formula & symmetry & system & theory & result & measured \\
\hline
MnBi$_3$O$_6$ & Cmc2$_1$ & - & r2SCAN+U & average atomic basin volume of bismuth from Bader analysis 18.7 Å3; average atomic basin volume of manganese from Bader analysis 9.3 Å3; average atomic basin volume of oxygen from Bader analysis 14.0 Å3 & - \\
CdP$_2$ & I4$_1$22 & - & HSE06 & high-frequency relative permittivity 9.25; RI 3.04; n$_{max}$ − n$_{min}$ 0.309; R (below E$_g$) 0.255; electronic part of the polarisability (α$_{el}$) 11.8 Å³ per formula unit & CdP2 (P43212): refractive index = 3.281 (single crystal, at 632.8 nm, along c, 293 K); CdP2 (tetragonal): electronic permittivity = 8.1 (single crystal, in the basal plane, 300 K, infrared reflectivity oscillator fit) \\
AuRhBa$_2$As$_2$ & P-6m2 & - & HSE06 & largest absolute integrated magnetization in any Rh atomic sphere 0.34 μB; largest absolute integrated magnetization in any As atomic sphere 0.10 μB & - \\
Co$_2$Ca$_3$O$_6$ & R-3c & - & r2SCAN & shear modulus 66 GPa; Young's modulus 171 GPa & - \\
V$_2$BaAs$_2$ & I4/mmm & - & r2SCAN & Curie–Weiss temperature -893 K & - \\
Ti$_3$C$_2$S & P6$_3$/mmc & - & r2SCAN & R(450 nm) 41 %; R(550 nm) 40 %; R(633 nm) 47 %; R(650 nm) 48 % & - \\
Mn$_4$YBaP$_4$ & P4/mmm & pressurized to 4.5 GPa & SevenNet-l3i5 (machine-learned potential) & volume per atom 16 Å3/atom & - \\
Cu$_5$Au$_3$ & Cmmm & biaxially strained by -2.4% in the (001) plane & HISS+SOC & calculated band gap 0.0 eV & - \\
MnCuNaGeO$_4$ & P2/c & - & r2SCAN+U & maximum magnetic moment on an individual atom 4.16 μB; μ$_{0M}$ 0.00 T; E(lowest non-FM order) − E(FM) -38 meV per magnetic atom & - \\
CuFr$_2$Sb & Cmcm & - & r2SCAN+rVV10 & average atomic basin volume of francium from Bader analysis 44.5 Å3; average atomic basin volume of copper from Bader analysis 25.5 Å3; average atomic basin volume of antimony from Bader analysis 48.7 Å3 & - \\
BaNiCr$_{2}$O$_{8}$ & R$\bar{3}$ & 300 K & r2SCAN+U & 50% thermal conductivity accumulation frequency at 100 nm grain size 67 cm⁻¹; 90% thermal conductivity accumulation frequency at 100 nm grain size 213 cm⁻¹ & - \\
CuC4NH3I & P-1 & - & r2SCAN+rVV10 & energy of exfoliation 16.2 meV Å⁻²; exfoliation energy 30 meV/atom; single-layer ionization energy (IE) 4.40 eV; E$_{vac}$ − E$_{CBM}$ (monolayer) 3.60 eV & - \\
La2MgSnO6 & P21/c & - & r2SCAN+U ΔSCF, scaled to measurement & est. first 4f-to-5d transition energy of Ce(III) in absorption 4.13 eV & - \\
LiK$_3$P$_2$O$_7$ & C222$_1$ & - & r2SCAN & NLO coefficient d$_{powder}$ 0.03 pm/V; largest second-harmonic generation d coefficient for all-parallel polarisations 0.05 pm/V; Miller's delta 0.014 pm/V & - \\
Al$_5$Mo & P321 & - & r2SCAN & real part of the dielectric function at 633 nm 13; imaginary permittivity ε″ at 633 nm 28 & - \\
SnLu$_2$ & P6$_3$/mmc & - & r2SCAN & ρ 10.22 g/cm3; average distance from each atom to its closest neighbor 3.085 angstrom; a-axis length 5.234 angstrom; c 6.421 angstrom; average of the 11 shortest interatomic distances from the Sn site 3.274 angstrom & - \\